Table 7. Atomic electron affinity of some elements
Element	EA (eV)
strontium	0.052
thallium	0.32
boron	0.28
helium	unbound
selenium	2.02
silicon	1.39
astatine	2.42
calcium	0.025
krypton	unbound
thorium	0.61